First-principles data

formula	space group	case	expt.	functional	result
cubic La3Au3Bi4	I-43d	external pressure of 1 GPa	-	HSE06 hybrid DFT	lattice constant a 10.31 angstrom; density ρ 11.17 g/cm^3; mean NN distance 2.977 angstrom; d_min(Au–first shell) 2.900 angstrom; longest Au bond length in the first coordination shell 3.157 angstrom; change in cell volume -1.280 %
orthorhombic Co2Si	Pnma	-	a = 4.906, b = 3.729, c = 7.09 Å (powder, Guinier X-ray diffraction, on the paper's own axes)	OFR2	lattice constant a 4.827 angstrom; length of lattice vector b 3.683 angstrom; length of lattice vector c 6.959 angstrom
trigonal TaWMo2C4	P3m1	external pressure of 4.5 GPa	-	r2SCAN meta-GGA	lattice constant a 2.931 angstrom; length of lattice vector c 11.33 angstrom; density ρ 11.91 g/cm^3; mean NN distance 2.190 angstrom; d_min(W–first shell) 2.175 angstrom; longest W bond length in the first coordination shell 2.208 angstrom
orthorhombic La4FeSb2S10	Pbcm	-	a = 15.066, b = 7.59, c = 13.341 Å (293 K, diffraction, on the paper's own axes)	r2SCAN0	lattice constant a 15.078 angstrom; length of lattice vector b 7.664 angstrom; length of lattice vector c 13.414 angstrom
orthorhombic Ti3Pt3GeSi2	Imm2	Ta(Ti) (site 1 of 2), 1 out of 12	-	r2SCAN meta-GGA	lattice constant a 4.174 angstrom; length of lattice vector b 12.52 angstrom; length of lattice vector c 5.900 angstrom; average distance from the impurity site to the 4 nearest atoms 2.564 angstrom; relative change in mean atomic volume 0.430 %
orthorhombic Ba2SmInSe5	Cmc2_1	-	a = 4.287, b = 18.805, c = 13.25 Å (153 K, diffraction, on the paper's own axes)	PBE0	lattice constant a 4.307 angstrom; length of lattice vector b 19.123 angstrom; length of lattice vector c 13.436 angstrom
A15 Nb3Al	-	-	a = 5.19 Å (powder)	BLYP	lattice constant a 5.259 angstrom
Pb3MoO6	C2/m	-2% biaxial strain in the (001) plane	-	HSE06 hybrid DFT	lattice constant a 9.730 angstrom; length of lattice vector b 5.660 angstrom; length of lattice vector c 6.427 angstrom; density ρ 8.861 g/cm^3; mean NN distance 2.060 angstrom; d_min(O–first shell) 1.849 angstrom